Calculated properties

Q: What does r2SCAN meta-GGA give for Nd4Si2O7Se3 (space group I41/amd)?
A: The isochoric heat capacity (50 K) is 80 J/(mol K), the isochoric heat capacity (100 K) is 171 J/(mol K), the isochoric heat capacity (200 K) is 266 J/(mol K), the isochoric heat capacity (298 K) is 312 J/(mol K), the isochoric heat capacity (600 K) is 368 J/(mol K) and the isochoric heat capacity (1000 K) is 387 J/(mol K).

Task: estimate the PBEsol+DMFT result for KNi2Te2 (space group I4/mmm).
Answer: electronic heat capacity coefficient γ 17.625 mJ/(mol K²)

Q: What does r2SCAN meta-GGA give for Mn1 P2 V1 (space group No. 26)?
A: The energy above hull is 20 meV/atom, the cohesive energy is 4.39 eV/atom, the states at Fermi level is 0.49 per eV per atom, the unenhanced Sommerfeld coefficient is 4.64 mJ/(mol K²) and the density is 5.03 g/cm³.

Q: What does PBEsol+DMFT give for Au3 Hf2 Rh1 (space group No. 99)?
A: The electronic heat capacity coefficient γ is 6.762 mJ/(mol K²).

Task: estimate the r2SCAN meta-GGA result for MgPd6Ga (space group Cmmm).
Answer: energy above hull 29 meV/atom, cohesive energy 4.11 eV/atom, states at Fermi level 0.56 per eV per atom, unenhanced Sommerfeld coefficient 10.64 mJ/(mol K²) and density 10.16 g/cm³

Task: estimate the r2SCAN meta-GGA result for LaCu2InGe (space group P4/nmm).
Answer: energy above hull 0.0 meV/atom, cohesive energy 4.14 eV/atom, states at Fermi level 0.38 per eV per atom, unenhanced Sommerfeld coefficient 4.40 mJ/(mol K²) and density 7.70 g/cm³

Task: estimate the r2SCAN+rVV10 result for a-Al16.9Si12.7P5.6O64.8 (remark: a learned potential made the glass).
Answer: vibrational entropy at 300 K 1.70 k_B per atom and zero-point energy 99.9 meV/atom

Q: What does r2SCAN meta-GGA give for As1 La1 N1 Zn2 (space group No. 63)?
A: The energy above hull is 68 meV/atom, the cohesive energy is 3.62 eV/atom, the states at Fermi level is 0.14 per eV per atom, the unenhanced Sommerfeld coefficient is 1.65 mJ/(mol K²) and the density is 6.96 g/cm³.

Q: What does r2SCAN, quasi-harmonic to first order, at constant pressure, with the electrons' part, if any give for Dy3Au3Sb4 (space group I-43d)?
A: The heat capacity at constant pressure at 300 K by r2SCAN is 250 J/(mol K).

Q: What does r2SCAN meta-GGA give for Cr1 Fe12 Ge3 (space group No. 221)?
A: The energy above hull is 91 meV/atom, the cohesive energy is 4.42 eV/atom, the states at Fermi level is 0.86 per eV per atom, the unenhanced Sommerfeld coefficient is 32.3 mJ/(mol K²) and the density is 8.19 g/cm³.

Q: What does r2SCAN meta-GGA give for YScRuPd (space group F-43m)?
A: The energy above hull is 83 meV/atom, the cohesive energy is 5.31 eV/atom, the states at Fermi level is 0.37 per eV per atom, the unenhanced Sommerfeld coefficient is 3.44 mJ/(mol K²) and the density is 7.60 g/cm³.

Q: What does r2SCAN meta-GGA give for Ca2 Ni1 Pd3 Sb4 (space group No. 115)?
A: The energy above hull is 72 meV/atom, the cohesive energy is 3.80 eV/atom, the states at Fermi level is 0.46 per eV per atom, the unenhanced Sommerfeld coefficient is 10.8 mJ/(mol K²), the density is 7.12 g/cm³ and the formation energy with spin-orbit coupling is -0.668 eV/atom.

Q: What does Eliashberg theory (on r2SCAN's linear response, with PBEsol's spin-orbit correction) give for β-Sn (space group I41/amd)?
A: The Sommerfeld coefficient γ in r2SCAN, with any correction for spin-orbit coupling is 1.86 mJ/(mol K²), the superconducting temperature by anisotropic Eliashberg theory in r2SCAN, with any correction for spin-orbit coupling is 3.7 K, the electron-phonon coupling λ is 0.79, the superconducting temperature by isotropic Eliashberg theory is 3.5 K, the spread of the superconducting gap over the Fermi surface in r2SCAN, with any correction for spin-orbit coupling is 53 % and the London penetration depth without defects in r2SCAN, with any correction for spin-orbit coupling is 30 nm.
When it is measured, the Sommerfeld coefficient is 1.82 mJ/(mol K²) (white, low-temperature calorimetry), the electron–phonon coupling constant is 0.72 (inversion of superconducting tunnelling spectra) and the superconducting temperature is 3.7 K (β-tin).

Q: What does PBEsol+DMFT give for Cr4 Ga1 In1 (space group No. 129)?
A: The electronic heat capacity coefficient γ is 35.430 mJ/(mol K²).

Q: What does r2SCAN+U give for Cu6MnO8 (space group Fm-3m)?
A: The energy above hull is 79 meV/atom, the states at Fermi level is 0.23 per eV per atom, the unenhanced Sommerfeld coefficient is 8.2 mJ/(mol K²) and the density is 5.06 g/cm³.

Q: What does r2SCAN meta-GGA give for Ca6 In1 Pd5 (space group No. 71)?
A: The energy above hull is 77 meV/atom, the cohesive energy is 3.56 eV/atom, the states at Fermi level is 0.48 per eV per atom, the unenhanced Sommerfeld coefficient is 13.6 mJ/(mol K²) and the density is 5.43 g/cm³.